Reported measurements

HgH8C6Br2N2 (P-1, 38 atoms per cell, 100 K, diffraction) | experimental | volume of the unit cell 486 Å³, or 12.79 Å³ per atom
AuZn (β' cP2, Pm-3m, 2 atoms per cell) | experimental | volume of the unit cell 31.26 Å³, or 15.63 Å³ per atom
SrAg2Ge2 (I4/mmm, 10 atoms per cell, single crystal, single-crystal X-ray diffraction) | experimental | volume of the unit cell 214.9 Å³, or 21.49 Å³ per atom
CuRh2S4 (cuprorhodsite, Fd-3m, Z = 8) | experimental | volume of the unit cell 937.7 Å³, or 16.75 Å³ per atom
CuCSN (P63mc, Z = 2) | experimental | volume of the unit cell 140.4 Å³, or 17.55 Å³ per atom
AgAsS2 (trechmannite, R-3, hexagonal axes, Z = 18, single crystal) | experimental | volume of the unit cell 1544 Å³, or 21.44 Å³ per atom
Na2CuF4 (P21/c, 14 atoms per cell, diffraction) | experimental | volume of the unit cell 171.6 Å³, or 12.26 Å³ per atom
K2UF6 (β1, hexagonal, P-62m, 9 atoms per cell, X-ray diffraction) | experimental | volume of the unit cell 139.3 Å³, or 15.48 Å³ per atom